First-principles data

[r²SCAN] La2CuSbS6 in P2_1/c, no. 14: formation energy = -1.35 eV/atom
[r²SCAN] FePt2 in I4/mmm, no. 139: Fe 3d partial density of states at the Fermi level per eV per Fe atom = 0.80, Pt 5d partial density of states at the Fermi level per eV per Pt atom = 0.32
[r2SCAN+rVV10] SrAl2Br8 in P2/c, no. 13: electric field gradient V_zz at Sr = -0.75 ×10²¹ V/m², asymmetry parameter η of the Sr EFG tensor = 0.71, Sr quadrupolar coupling constant C_Q (absolute value) = 5.52 MHz, highest-frequency Sr NQR line = 0.882 MHz, electric field gradient V_zz at Al = -0.48 ×10²¹ V/m², asymmetry parameter η of the Al EFG tensor = 0.25
[r²SCAN] MnGe4Se5 in I4, (100) surface, 8.7 Å film: surface EA = 3.46 eV
[vdW-DF-cx] Ce3Pd3Bi4 in I-43d, no. 220: formation energy = -0.79 eV/atom
[r²SCAN] ScWN3 in R3c, no. 161: calculated density = 7.78 g/cm³, E_coh = 6.38 eV/atom
[r²SCAN] Sr7Ag2Au2 in Imm2, no. 44: K_0 = 24 GPa
[PET-OMAD-S (machine-learned potential)] Ca6AuAg in I4/mmm, no. 139, (100) surface plane, slab thickness = 5.2 Å: surface formation energy = 0.48 J/m2
[r²SCAN] alpha-SnS in Pnma, no. 62, pressurized to 2 GPa: cell parameter a = 11.08 Å, cell parameter along the b axis = 3.945 Å, length of lattice vector c = 4.375 Å, calculated density = 5.236 g/cm³, average nearest-neighbour interatomic distance = 2.628 Å, shortest Sn–X distance (X in the first shell) = 2.628 Å; vs measured: SnS (Pnma): a = 11.188, b = 3.977, c = 4.318 Å (295 K, powder XRD, on the paper's own axes); SnS (herzenbergite, Pnma) at ambient pressure: density 5.22 g/cm³
[r²SCAN] Zr2PtZn16 in R3m: shear modulus of elasticity = 64.6 GPa, modulus of elasticity = 164 GPa, Poisson ratio = 0.27, calculated density = 8.46 g/cm³, K = 118 GPa, universal elastic anisotropy (A_U) = 0.02
[r²SCAN] SrBOF3 in P2_1/c, no. 14: high-frequency dielectric constant ε_∞ = 2.31, vibrational part of the static dielectric constant = 7.06, RI = 1.52, birefringence Δn = 0.020, below-bandgap Fresnel reflectance = 0.043, clamped-ion polarisability = 5.04 Å³ per formula unit
[r2SCAN+U] MnFeTi(PO4)3 in R3c, no. 161: mean on-site force constant Φ_ii of Mn = 106 N/m, mean on-site force constant Φ_ii of Fe = 293 N/m, mean on-site force constant Φ_ii of Ti = 392 N/m, mean on-site force constant Φ_ii of P = 988 N/m, mean on-site force constant Φ_ii of O = 349 N/m
[r²SCAN] Hf2Zr2TiCrN6 in C2, no. 5 (remark: not the ground state): magnetic moment per atom = 0.27 μB/atom
[r2SCAN+rVV10] Y2Ti2O5Te2 in I4/mmm: centroid of the Y-projected phonon DOS = 162 cm-1, centroid of the Ti-projected phonon DOS = 296 cm-1, centroid of the O-projected phonon DOS = 391 cm-1, centroid of the Te-projected phonon DOS = 106 cm-1
[r²SCAN] HfRhCu2 in I4/mmm, no. 139: electric field gradient V_zz at Cu = -1.89 ×10²¹ V/m², asymmetry parameter η of the Cu EFG tensor = 0.00, Cu quadrupolar coupling constant C_Q (absolute value) = 10.0 MHz, highest-frequency Cu NQR line = 5.02 MHz
[r2SCAN+rVV10] VTeSe4 in P-1, no. 2: electron occupation of the 4p subshell per selenium atom = 4.2, occupied Se 4p band centre relative to E_F = -3.52 eV
[HSE] FrIn5S8 in C2/m, no. 12: calculated bandgap = 2.26 eV
[r²SCAN] Pb2UO2(TeO3)3 in P2_1/c, no. 14: formation energy = -1.70 eV/atom
[r²SCAN] BaPdCuSi2 in I-4m2, no. 119: formation energy = -0.44 eV/atom
[RPA@r2SCAN] CS2 in Cmce, no. 64: formation energy = 0.17 eV/atom
[r²SCAN] Zr4PbO2 in P6_3/mmc, no. 194, (10-13) surface plane: surface formation energy = 1.24 J/m2
[MS2] Na2Be4(B2O5)(BO3)2 in P1: mean atomic volume = 9.5 Å^3/atom
[TM] Ti2Ge in I4/mmm, no. 139, (001) surface plane, slab thickness = 14.3 Å: electronic DOS in a window of about ±0.2 eV centered on the Fermi energy = 1.136 states/eV per atom
[r²SCAN] CaYCuTeS2 in Cmcm, no. 63, T/K = 600: median group velocity of heat-carrying phonons along the direction of highest thermal conductivity = 1.7 km s⁻¹, median lifetime of the phonons responsible for heat conduction along the easiest heat-flow direction = 3.8 ps
[r2SCAN+rVV10] Ag2CdSnSe3S in Cm, no. 8, (111) surface plane, Se-terminated, with Sn beneath and, on the other side, Ag-terminated, with Se beneath: mean surface energy γ = 0.49 J/m2, mean direction-averaged surface stress (tensile positive) = 0.3 N/m
[r2SCAN+rVV10] Ag (111) in contact with Mn5Si3-structured Ti5Si3 (10−10): interfacial work of separation = 2.39 J/m2, work of adhesion (capped at twice the metal surface energy) = 2.39 J/m2, contact angle (CA) = 22 deg, interface distance d_int = 2.03 Å
[r2SCAN+rVV10] SrCa3Te4 in Cmmm, no. 65: VB1–VB2 splitting = 0.00 eV
[HSE12] CdSnO3 in P21/m, -0.75% uniaxial strain along [010]: calculated bandgap = 2.91 eV; vs measured: unstrained CdSnO3 (perovskite): band gap 3.0 eV
[r2SCAN+rVV10] monoclinic B4C (010) covered by monoclinic NbAs2 (20-1): shortest interatomic distance across the interface = 1.97 Å
[PET-OMat-S (machine-learned potential)] HfZrIn in P4/nmm, no. 129: mean atomic volume = 23.4 Å^3/atom
[HSE] K2TlUS4 in P2/m: calculated minimum vertical gap between the valence and conduction bands = 1.66 eV
[r2SCAN + SOC] Ga2SnSe4 in Cccm, no. 66: intrinsic a-axis conductivity per unit relaxation time (σ_a/τ) at T = 900 K = 0.00029 ×10¹⁸ per Ω m s, intrinsic electrical conductivity in the b direction divided by the relaxation time at 900 K = 0.00030 ×10¹⁸ per Ω m s, undoped electrical conductivity over relaxation time along the c axis at 900 K = 0.00086 ×10¹⁸ per Ω m s